r²SCAN+U+rVV10 run on CaFeO2 (calcium iron oxide) [P-4m2] finished: net moment = 0.00 μB per atom
PBEsol run on 3R-AgInO2, +4.5% biaxial strain in the (0001) plane finished: volume = 15.5 Å³ per atom [experiment: unstrained AgInO2 (R-3m): volume 14.63 Å³/atom (diffraction)]
PBEsol run on RuAgCu2 [P4/mmm] finished: volume = 13.2 Å³ per atom
PBE run on CsTaTe3 (cesium tantalum telluride) [Pna21] finished: volume = 38.1 Å³ per atom
r²SCAN0 run on Cs2KLaCl6 [Fm-3m] finished: calculated least direct gap = 7.45 eV, density = 2.89 g/cm³, energy above competing phases = 38 meV/atom
r2SCAN run on intermetallic TiNbRu2 [Fm-3m] finished: bulk modulus = 241 GPa, shear modulus = 84 GPa, Young's modulus = 225 GPa
r2SCAN run on Cu3NbTeSe3 [R3m] finished: volume = 23.6 Å³ per atom
PBEsol+DMFT at 600 K with a fixed double counting, paramagnetic run on GdCoC (gadolinium cobalt carbide) [P42/mmc], double counting: fixed, kelvin: 600 finished: paramagnet's gap by DMFT = 0.0 eV, mass enhancement by DMFT = 2.4, electronic heat capacity coefficient γ by DMFT, per formula unit = 22.0 mJ/(mol K²), paramagnet's largest lasting local moment along one axis by DMFT = 0.7 μB, largest instantaneous local moment along one axis by DMFT = 1.55 μB